| Compound | Space group | Case | experiment | Theory | Remark | Calculated band gap [eV] |
|---|---|---|---|---|---|---|
| AgScO2 | P63/mmc, no. 194 | biaxially strained by +0.5% in the (0001) plane | unstrained AgScO2 (R-3m): optical gap = 3.8 eV (powder, diffuse reflectance) | PBEsol | - | 2.24 |
| C9H11ClN2O | P-1, no. 2 | - | - | HSE06 | - | 3.67 |
| SnCd2Pb2S5 | I4mm, no. 107 | biaxially strained by -1% in the (110) plane | - | r2SCAN | - | 0.28 |
| RhSiTe3 | R-3, no. 148 | - | - | HSE06 | - | 0.83 |
| ordered ZnS0.75Te0.25 | R3m, no. 160 | P = 6 GPa | - | HSE06 | - | 1.32 |
| Al5P2As2Bi | R3m, no. 160 | - | - | rVV10 | - | 0.00 |
| Hg3S2Te(010) slab | Cc, no. 9 | d_slab = 13.0 Å | - | HSE06 | - | 1.05 |
| Rb2NaC2O6 | R-3m, no. 166 | - | - | r2SCAN | - | 0.00 |
| Au3Rb3Sb2 | R-3m, no. 166 | - | - | HSE06 | - | 1.54 |
| Sm2LaRb3S6 | C2/m, no. 12 | - | - | HSE06 | 4f levels left out | 3.26 |
| AlGa2InO6 | C2/c, no. 15 | - | - | HSE06 | - | 3.88 |
| Dy4SiSe3 | I4/mmm, no. 139 | - | - | HSE06 | - | 0.00 |
| CeNa3F8 | Pm-3m, no. 221 | - | - | HSE06 | - | 0.00 |
| UAgK2Se4 | P2/m, no. 10 | - | - | HSE06 | - | 0.60 |
| C14H22N8O12 | P-1 | - | - | HSE06 | - | 4.37 |
| VAs2O7 | P21, no. 4 | - | - | HSE06 | - | 3.08 |